Simulation summary

r2SCAN+rVV10 gives Li2BaCaBi2 in P-3m1 a volume of 29.0 Å³/atom.
DFT-PBEsol gives Dy2SiTe in R3m a volume of 26.0 Å³/atom.
r2SCAN+D4 gives tetrachloromethane in Cmcm, No. 63 a volume of 25.3 Å³/atom.
Measurements on Sr3(BO3)P (P63/mmc) find a volume of 19.02 Å³/atom (diffraction). DFT (r2SCAN) predicts that Sr3(BO3)P in P63/mmc, No. 194 has a volume of 19.1 Å³/atom.
DFT (r2SCAN) gives CsH7 in P213, No. 198 a volume of 16.6 Å³/atom.
DFT (r2SCAN) gives Ba2Ni2O5 in C2, No. 5 a volume of 13.9 Å³/atom.
DFT (r2SCAN) gives In4As2Se3 in Imm2 a volume of 29.8 Å³/atom.
Experimentally, CaScO(BO3) (Pnma) has a volume of 11.65 Å³/atom (296 K, diffraction). DFT (r2SCAN) gives CaScO(BO3) in P21/m, No. 11 a volume of 11.5 Å³/atom.